TlPSe₂S (Immm) | r2SCAN+rVV10 | cell volume per atom: 26 Å3/atom
InCsSe₂ (C2/c) | DFT (PBE) | calculated E_g (direct): 2.05 eV
Al₆WNb (Cmmm) | DFT (PBEsol) | lowest q = 0 optical phonon frequency ν_opt (minus sign if imaginary): 74.95 1/cm | electron-phonon coupling strength λ: 0.780 | electron mean free path at 300 K: 3.451 nm
Mn2FeO6 (P1) | r2SCAN+U (remark: the magnetic order is undecided) | maximum local magnetic moment: 3.85 Bohr magnetons | saturation magnetisation μ_0M_s: 0.00 T | energetic preference for ferromagnetism over the lowest-lying alternative ordering: -20.7 meV per magnetic atom
HgTi₂C (P6₃/mmc) | anisotropic Eliashberg theory in PBEsol | superconducting critical temperature T_c (anisotropic Migdal–Eliashberg): 0.0 K
CuYTe₂ (P3m1) | HSE06+D3 | calculated energy band gap: 1.1 eV [observed: CuYTe2 (low-temperature trigonal, P-3m1): band gap = 0.6 eV (ceramic)]
HfGeSb2Te6 (Cm) | r2SCAN+rVV10 | ρ_calc: 6.50 g/cm^3 | energy relative to competing phases: 29 meV/atom | crystal binding energy relative to isolated atoms: 3.48 eV/atom
NbTeICl2 (P2/c) | r2SCAN+D4 | calculated energy band gap: 0.9 eV
NbBa₂SbO₆ (R3) | r2SCAN, averaged at 300 K | direction-averaged hole mass: 0.91 m_e
AgBI₄ (Cc) | r2SCAN meta-GGA | ρ_calc: 4.45 g/cm^3 | energy relative to competing phases: 37 meV/atom | crystal binding energy relative to isolated atoms: 2.48 eV/atom
alpha-titanium | r2SCAN meta-GGA | D(E) averaged from about 0.2 eV below to about 0.2 eV above E_F: 0.903 states/eV per atom | average band velocity magnitude at E_F: 3.161 10⁵ m/s
Mo₂CSi (P6̄m2) | DFT (PBEsol) | C13: 187.8 GPa | C33: 538.7 GPa | C44: 211.8 GPa | polarization-averaged intraband plasma energy: 4.002 eV | Drude plasma frequency for light polarized in the basal plane: 3.619 eV | free-carrier plasma energy in the c direction: 4.674 eV
SnNb₄C₂As (P6̄m2) | PET-OMAD, quasi-harmonic to first order (on a structure that the potential relaxed and DFT didn't) | α_L (directional avg., 300 K, ML potential): 7.2 ppm/K | a-axis CTE at 300 K (MLIP): 4.3 ppm/K | linear thermal expansion coefficient along the b axis at 300 K from a machine-learned potential: 4.3 ppm/K | MLIP-predicted c-axis CTE at 300 K: 12.9 ppm/K
Sn₂SrAs₂ (P3̄m1) | r2SCAN meta-GGA | ρ_calc: 5.27 g/cm^3 | energy relative to competing phases: 38 meV/atom | crystal binding energy relative to isolated atoms: 3.41 eV/atom
W₂TaN₃ (P6̄2m) | WC | cell volume per atom: 10 Å3/atom
Al₃Zr₄ (P6/mmm) | r2SCAN meta-GGA | ΔE_f: -0.5 eV/atom
ScLiS₂ (R3̄m) | r2SCAN meta-GGA | static ε_r: 19
LaPd (Cmcm) | PET-OMAD-S (machine-learned potential) (remark: doubtful: it relaxed to a cell whose proportions differ from the given one's by over 8%) | polycrystalline shear modulus in the Voigt-Reuss-Hill approximation: 9.41 GPa | Young's modulus E in the Hill approximation: 26.89 GPa | isotropic Poisson ratio (VRH): 0.429 | v_L (polycrystal): 3.022 km/s | S-wave velocity of the polycrystalline material: 1.067 km/s | Debye temperature derived from elastic moduli: 124.0 K
manganese ferrite (Imma), transition: Curie | r2SCAN+U fit to orders, Monte Carlo | Curie temperature from energy mapping: 807 K [observed: MnFe2O4 (Fd-3m): Curie temperature = 573 K (polycrystal)]
AlB₂N₂P (P3m1) | PET-OMat-S (machine-learned potential) | lowest q = 0 optical phonon frequency ν_opt (minus sign if imaginary): 130.4 1/cm
niobium arsenide (I4₁md) | DFT (PBEsol) | cell parameter a: 3.440 Å | c lattice constant: 11.60 Å | ρ_calc: 8.124 g/cm^3 | mean nearest-neighbour (NN) spacing: 2.603 Å | minimum distance from As to its nearest neighbors: 2.603 Å | maximum distance from As to its first-shell neighbors: 2.609 Å [observed: a = 3.452, c = 11.68 Å (NbAs type), density = 7.93 g/cm³ (tetragonal)]
hcp cadmium | DFT (PBEsol) (remark: doubtful) | average band velocity magnitude at E_F: 12.06 10⁵ m/s
Lu2W3O12 (P-4m2) | DFT (PBE) | cell volume per atom: 24 Å3/atom
MgSc (Pm-3m), on the lattice of MgLa | r2SCAN meta-GGA | D(E) averaged from about 0.2 eV below to about 0.2 eV above E_F: 1.247 states/eV per atom | average band velocity magnitude at E_F: 3.667 10⁵ m/s | polarization-averaged intraband plasma energy: 3.929 eV | directionally averaged resistivity–mean free path product: 13.36 10⁻¹⁶ Ω m²
Pt₂RhNi₂Y (Cmmm) | r2SCAN meta-GGA | cell volume per atom: 16 Å3/atom
PbAu₂PtCa₄ (I4/mmm) | r2SCAN meta-GGA | ρ_calc: 8.23 g/cm^3 | crystal binding energy relative to isolated atoms: 3.72 eV/atom | total DOS at the Fermi energy: 0.564 per eV per atom
zinc-doped GaSb with a dopant concentration of 10^20.03 cm⁻³, annealed at 400 °C after growth at 675 °C, an anion share of 0.85 and a hydrogen partial pressure of 10^−3 bar | r2SCAN (remark: in holes, at the solubility limit) | log10 of the doping limit per cubic centimeter: 20.79
zinc oxide (F4̄3m) | DFT (PBE) | isotropic Poisson ratio (VRH): 0.358 | v_L (polycrystal): 5.811 km/s | S-wave velocity of the polycrystalline material: 2.736 km/s | Debye temperature derived from elastic moduli: 396.2 K [observed: ZnO (P63mc): Poisson's ratio = 0.358 (single crystal), longitudinal speed of sound = 6.33 km/s, Debye temperature = 416 K; ZnO (zincite, P63mc): transverse speed of sound = 2.803 km/s (polycrystal, 298 K, 99% dense, ultrasonic interferometry)]
Hg₂CaSrO₄ (R3̄m) | r2SCAN meta-GGA | calculated E_g (direct): 2.84 eV
AlGaO₃ (R3c) | DFT (PBE) | cell volume per atom: 9 Å3/atom
Pb7Te6I2 (P-1) | DFT (PBEsol) | ρ_calc: 7.63 g/cm^3
chalcopyrite silver aluminum telluride | HSE06 hybrid DFT | calculated E_g (direct): 2.12 eV [observed: band gap = 2.27 eV]